DFT results

LuSbBr6 (C2, monoclinic)
functional: HSEsol
calculated lowest direct bandgap: 3.904 eV

Ag3SF2 (Immm), (010) surface, 9.8 Å film
functional: optB88-vdW
mean density of states in a window of roughly ±0.2 eV centred on EF: 0.288 states/eV per atom

MgIn2SnBr6 (R3, rhombohedral)
functional: r²SCAN+rVV10
electron eff. mass (ab plane): 0.67 m_e
electron mass parallel to the c-axis: 0.55 m_e

Y5Si4 (Pnma)
functional: r²SCAN
N_4d(EF) of Y in states/(eV·Y atom): 0.99
N_3p(EF) of Si in states/(eV·Si atom): 0.20

a-Ta0.72W0.28O2.64
functional: r²SCAN+rVV10
remark: a learned potential made the glass
density ρ: 6.759 g/cm3
tensile modulus: 68.717 GPa
average coordination number of the cations: 5.485
average bond distance: 1.925 Å
formation energy relative to the pure elements: -2.767 eV atom⁻¹

RbGeBiI6 (P312, trigonal)
functional: PBEsol
cell volume per atom: 45.9 Å³/atom

C22H12N2O2S (P-1), at 1 GPa
functional: r²SCAN+D3(BJ)
remark: doubtful
electron band mass: 4.30 m_e

perovskite-type SmRh3B
functional: PBEsol
cell volume per atom: 14.6 Å³/atom
experimental value: volume 14.76 Å³/atom (diffraction)

Zr5Al3 (I4/mcm, tetragonal)
functional: PBEsol
cell volume per atom: 20.0 Å³/atom

wurtzite beryllium monoxide, pair made of a lithium atom occupying a beryllium lattice site and a fluorine atom occupying an oxygen lattice site (Li(Be)–F(O))
functional: HSE06
metastable trap level Et − Ev (-/0): 9.05 eV
metastable trap depth Ec − Et (-/0): 0.53 eV
metastable trap level Et − Ev (2-/-): 8.05 eV
metastable trap depth Ec − Et (2-/-): 1.53 eV

MgTiCoRh (F-43m, cubic)
functional: r²SCAN
log-log slope of magnetic moment versus volume: 4.97
bulk modulus under hydrostatic loading: 138 GPa

SrSiO3 (R-3m)
functional: rigid-ion Morse (force field)
isotropic shear modulus μ (Hill approximation): 70.08 GPa
E_Hill: 181.9 GPa
elastic modulus C11: 251.0 GPa
elastic modulus C12: 114.7 GPa
elastic modulus C13: 52.40 GPa
elastic modulus C33: 420.2 GPa